First-principles data

rhombohedral Sc$_2$SiSe (11$\bar{2}$0) (R$\bar{3}$m), film 11.3 angstroms in thickness
functional: HSE12s
near-Fermi-level density of states (DOS, window half-width ≈ 0.2 eV): 0.209 states/eV per atom

monoclinic Cu$_2$HfS$_3$ (C2/m)
functional: r2SCAN meta-GGA
heat of formation: -1.04 eV atom⁻¹

Zn4Sn3GeN8 (P1), at 5 GPa
functional: HSE06 hybrid DFT
lattice constant a: 5.337 Å
unit-cell parameter b: 5.696 Å
c lattice constant: 6.602 Å
ρ$_{calc}$: 6.639 g/cm³
average nearest-neighbour interatomic distance: 1.968 Å
shortest Ge–neighbor distance in the first coordination shell: 1.853 Å

monoclinic BiSI (P2$_1$/m), using the BiSBr cell parameters
functional: SCAN+rVV10
theoretical VBM–CBM gap: 1.42 eV
expt.: unstrained BiSI (Pnma): band gap 1.59 eV

orthorhombic Li$_2$CdSiS$_4$ (Pmn2$_1$), V$_{Li}$
functional: r2SCAN with HSE06 band edges
remark: further charges may be stable
zero-phonon line for electron capture in charge state 0: 2.78 eV
relaxation energy for electron capture in charge state 0: 0.66 eV
mean phonon energy ħω for electron capture at q = 0: 40 meV
lower-bound Huang-Rhys factor for capture of an electron by the defect with charge 0: 16.6
configuration-coordinate crossing-point barrier for electron capture by the 0 charge state: 1.72 eV
emission peak energy for radiative electron capture in charge state 0: 2.12 eV

α-GaF$_3$
functional: r2SCAN meta-GGA
constant-volume specific heat (Cv, 298 K): 0.637 J/g·K

monoclinic Cs$_3$TlIn$_2$Br$_6$ (C2/m)
functional: r2SCAN+rVV10 shifted to the HSE06 gap
photon energy hν at the 1 per micron onset of direct absorption: 3.70 eV
theoretical E$_{onset}$ − E$_g$: 0.43 eV
photon energy hν at the 10 per micron onset of direct absorption: 4.11 eV
absorption coefficient at 589 nm from direct transitions: 0.00 per μm
maximum theoretical PV efficiency for a 0.5-micrometer-thick absorber (direct absorption only): 0.7 %

rhombohedral V$_3$MnRu$_4$ (R$\bar{3}$m)
functional: r2SCAN meta-GGA
elastic constant C$_{11}$: 408 GPa
elastic constant C$_{12}$: 182 GPa
elastic constant C$_{13}$: 166 GPa
elastic constant C$_{33}$: 415 GPa
elastic constant C$_{44}$: 111 GPa
elastic constant C$_{14}$: -3.8 GPa

rhombohedral Al$_2$PAs (11$\bar{2}$0) (R$\bar{3}$m), film 9.0 angstroms in thickness
functional: DFT (PBEsol)
near-Fermi-level density of states (DOS, window half-width ≈ 0.2 eV): 0.156 states/eV per atom

hexagonal Sr$_3$Ca$_3$As$_4$P$_2$ (P$\bar{6}$2m), holes
functional: HSE06 + spin-orbit coupling
maximum PF/τ at 300 K with a Seebeck coefficient of at least 100 μV/K in magnitude: 3.2 ×10¹⁰ W/(m K² s)

trigonal TlTbF$_4$ (P3m1)
functional: HSE06 hybrid DFT
remark: 4f levels left out
theoretical VBM–CBM gap: 5.08 eV

Sc4HfZr (C2/c)
functional: r2SCAN meta-GGA
G: 37.4 GPa
Young's modulus E: 94.7 GPa
Poisson ratio: 0.27
ρ$_{calc}$: 5.15 g/cm³
hydrostatic bulk modulus: 67.3 GPa
Ranganathan–Ostoja-Starzewski anisotropy index: 0.23

cubic FeRh$_2$Cu (Fm$\bar{3}$m)
functional: r2SCAN meta-GGA
magnetic moment per atom: 0.00 μ_B/atom

monoclinic Ti$_2$V$_3$C$_4$ (C2/m)
functional: r2SCAN meta-GGA
volume per atom: 10.3 Å3/atom

orthorhombic WMoS$_4$ (Amm2), Nb$_{W}$
functional: DD-RSH-CAM
(0/-) thermodynamic transition level above the valence band edge: 0.10 eV
(0/-) thermodynamic transition level below the conduction band edge: 1.48 eV

cubic Cu$_2$PdIn (F$\bar{4}$3m)
functional: r2SCAN meta-GGA
⟨V$_{Bader}$⟩(Cu): 12.8 Å^3
⟨V$_{Bader}$⟩(Pd): 17.4 Å^3
⟨V$_{Bader}$⟩(In): 15.5 Å^3